Formula  Space group  System  Functional  Energy above the Pourbaix hull at pH = 7 and E = 0 V [eV per atom]  Fraction of non-O, non-H atoms dissolved or released as gas at pH 7 and 0 V [%]  PBR based on oxygen-containing solid products (pH 7, 0 V)
trigonal W<sub>2</sub>B  P3<sub>2</sub>21  pH: 7  a Pourbaix diagram (r2SCAN, with tabulated energies of ions and oxides)  1.30  100  0.0